Simulation summary

Tl$_5$AgI$_6$ (C2/m) by r2SCAN+rVV10 -> atomic volume 39.0 Å³ per atom
B2 TiCo (Pm-3m) by BLYP -> enthalpy of formation -0.42 eV per atom; vs measured: formation enthalpy -82.6 kJ/mol (298 K, direct synthesis calorimetry)
C$_{18}$H$_{18}$O$_2$S$_2$ (P2$_1$/c) by r2SCAN+rVV10 -> E$_{hull}$ 146 meV atom⁻¹, cohesive energy (E$_{coh}$) 4.94 eV per atom, theoretical density 1.41 g/cc
CsKPb$_2$Br$_6$ (Amm2) by EV93 -> effective mass of electrons 0.75 m_e
Sm$_3$NiGaS$_7$ (P6$_3$), at 600 K by r2SCAN meta-GGA -> cutoff frequency for 50% of the phonon heat transport in 100 nm grains 38 cm-1, cutoff frequency for 90% of the phonon heat transport in 100 nm grains 100 cm-1
Sc$_6$CuGa$_5$ (Cmmm) by r2SCAN meta-GGA -> absorptive part ε$_2$ of the interband dielectric function averaged from 800 to 2500 nm 22
RbY(TeO$_3$)$_2$ (Pnma) by rev-vdW-DF2 -> enthalpy of formation -2.00 eV per atom
Na$_8$Ga$_2$O$_7$ (P2$_1$/c), Si$_{\mathrm{Ga}}$ center, site 4e at 0.41 0.2 0.23, in the growth that favours it most by r2SCAN with HSE06 band edges -> formation energy with the Fermi level at midgap -0.72 eV
TiRuCl6 (P31m) by r2SCAN+U+rVV10 -> calculated minimum direct band gap 1.27 eV
Ga$_3$AlSb$_4$ (Amm2), +1.2% uniaxial strain along [001] by HSEsol -> calculated band gap E$_g$ 0.95 eV
CaCuPtSi$_2$ (I-4m2) by HSEsol (remark: without LO-TO splitting) -> top zone-centre optical mode 416 cm-1
Cmcm ZrSi2(021) on P63/mmc Mg3BN3(10-10) by r2SCAN+rVV10 -> minimum distance across the interface d$_{min}$ 1.73 Å, potential step due to the interface dipole 1.15 eV
Ba$_2$BiSb$_2$ (Immm) by r2SCAN+rVV10 -> percent expansion of the a axis for 1% volume expansion 0.30, percent change in lattice parameter b per 1% change in volume 0.36, Δc/c$_0$ in percent at a ΔV/V$_0$ of 1% 0.34
MgIn$_{14}$SnO$_{24}$ (P-1) by HSE06 hybrid DFT -> calculated band gap E$_g$ 2.67 eV
Hf$_2$Se$_3$Te (Cm), V$_{\mathrm{Se}}^{0}$ center (site 2 of 6), 36-atom cell, from the pure elements by r2SCAN+D3(BJ) -> defect formation enthalpy ΔH$_f$ 4.03 eV
HoAu$_3$Al$_7$ (R-3c), (01-12) face, Au termination above Al and Ho and, on the other side, Al termination above Al and AuAl by r2SCAN meta-GGA -> mean specific surface energy 1.39 J/m2, mean tensile surface stress averaged over in-plane directions 1.2 N/m
Ca2Co2Cl (P63/mmc) by r2SCAN meta-GGA -> G-modulus 24 GPa, E 63 GPa
amorphous Sb42Ge18Se40 by r2SCAN with HSE06's shift (remark: a learned potential made the glass) -> index of refraction at 1550 nm 4.327
In$_3$GaSb$_4$ (I-42m) by r2SCAN+rVV10 -> G-modulus 25 GPa, E 64 GPa
Ca3WO6 (P21/c), at 3 GPa by RS-DDH -> calculated E$_g$^dir 5.546 eV
Lu$_2$CS (P6$_3$/mmc) by HSE06 hybrid DFT (remark: doubtful) -> calculated band gap E$_g$ 0.60 eV
Y$_2$CF$_2$ (P-3m1) by r2SCAN meta-GGA -> total magnetic moment per atom 0.00 μB per atom
Mg$_8$N$_4$HF$_3$ (R-3m) by DFT (PBEsol) -> atomic volume 11.0 Å³ per atom
Ta$_2$MnCoIr$_2$Zn$_2$ (P-4m2) by r2SCAN meta-GGA -> avg. Bader charge (Ta) 1.30 e, avg. Bader charge (Mn) 0.38 e, avg. Bader charge (Co) -0.12 e, avg. Bader charge (Ir) -1.67 e, avg. Bader charge (Zn) 0.24 e